Simulation summary

r2SCAN+U+rVV10 gives NaW2O2Br6 (Imm2) an energy above hull of 16 meV/atom, a states at Fermi level of 0.10 per eV per atom, an unenhanced Sommerfeld coefficient of 2.5 mJ/(mol K²), a density of 5.61 g/cm³ and a states at Fermi level with spin-orbit coupling of 0.10 per eV per atom.
r²SCAN gives Ca2AgGa4Al3 (P-4m2) an energy above hull of 39 meV/atom, a cohesive energy of 3.28 eV/atom, a states at Fermi level of 0.22 per eV per atom, an unenhanced Sommerfeld coefficient of 5.2 mJ/(mol K²) and a density of 4.53 g/cm³.
In the lab, ScS (Fm-3m) shows a superconducting temperature of 4.8 K (by specific heat, on a polycrystal) and a Sommerfeld coefficient of 5.16 mJ/(mol K²) (below 9 K, from the specific heat, on a polycrystal). In the lab, ScS (rocksalt, Fm-3m) shows an electron–phonon coupling constant of 0.61 (ceramic, by McMillan's formula, specific heat with McMillan formula). r²SCAN predicts that ScS (P63/mmc) has an electron phonon coupling lambda of 0.30, a three lowest branches share of lambda of 19 %, a superconducting temperature of 0.00 K, a superconducting temperature anisotropic of 0.00 K, a Sommerfeld coefficient with phonon enhancement of 2.4 mJ/(K² mol of formula units) and a states of both spins at Fermi level of 0.39 per eV per atom.
r²SCAN gives In5Ga4Sn2 (C2/m) an energy above hull of 93 meV/atom, a cohesive energy of 2.62 eV/atom, a states at Fermi level of 0.40 per eV per atom, an unenhanced Sommerfeld coefficient of 10.3 mJ/(mol K²), a density of 6.65 g/cm³ and a formation energy with spin-orbit coupling of 0.094 eV/atom.
r²SCAN gives Ag2GaS3 (Cc) an isochoric heat capacity (50 K) of 52.2 J/(mol K), an isochoric heat capacity (100 K) of 89.4 J/(mol K), an isochoric heat capacity (200 K) of 126.6 J/(mol K), an isochoric heat capacity (298 K) of 138.0 J/(mol K), an isochoric heat capacity (600 K) of 146.4 J/(mol K) and an isochoric heat capacity (1000 K) of 148.8 J/(mol K).
r²SCAN predicts that ZrTi2NiPd3As4 (Pm) has an energy above hull of 32 meV/atom, a cohesive energy of 4.74 eV/atom, a states at Fermi level of 0.16 per eV per atom, an unenhanced Sommerfeld coefficient of 4.2 mJ/(mol K²) and a density of 7.76 g/cm³.
r²SCAN gives Zr2Te (C2/m) an energy above hull of 94 meV/atom, a cohesive energy of 5.20 eV/atom, a states at Fermi level of 0.49 per eV per atom, an unenhanced Sommerfeld coefficient of 3.45 mJ/(mol K²), a density of 7.34 g/cm³ and a formation energy with spin-orbit coupling of -0.642 eV/atom.
r²SCAN predicts that KPu2S6 (Immm) has an energy above hull of 0.0 meV/atom, a cohesive energy of 4.35 eV/atom, a states at Fermi level of 0.37 per eV per atom, an unenhanced Sommerfeld coefficient of 7.92 mJ/(mol K²), a density of 5.35 g/cm³ and a formation energy with spin-orbit coupling of -1.568 eV/atom.
PBEsol+DMFT gives VMo3N4 (P-6m2) (+1.2% shear strain between [0001] and [1-100]) an electronic heat capacity coefficient γ of 8.432 mJ/(mol K²).
r²SCAN predicts that BaRhGa2 (Cmcm) has an energy above hull of 55 meV/atom, a cohesive energy of 3.92 eV/atom, a states at Fermi level of 0.51 per eV per atom, an unenhanced Sommerfeld coefficient of 4.76 mJ/(mol K²) and a density of 6.82 g/cm³.
In experiments on Co2B (I4/mcm), the Sommerfeld coefficient is 13.401 mJ/(mol K²). PBEsol+DMFT predicts that Co2B (I4/mcm) has an electronic heat capacity coefficient γ of 32.46 mJ/(mol K²).
Measurements on Ce2Rh3Si5 (Ibam) find a Sommerfeld coefficient of 47 mJ/(mol K²) (below about 12 K, from the heat capacity, on a polycrystal). r²SCAN predicts that Ce2Rh3Si5 (Ibam) has an energy above hull of 0.0 meV/atom, a cohesive energy of 5.77 eV/atom, a states at Fermi level of 0.63 per eV per atom, an unenhanced Sommerfeld coefficient of 14.9 mJ/(mol K²) and a density of 7.16 g/cm³.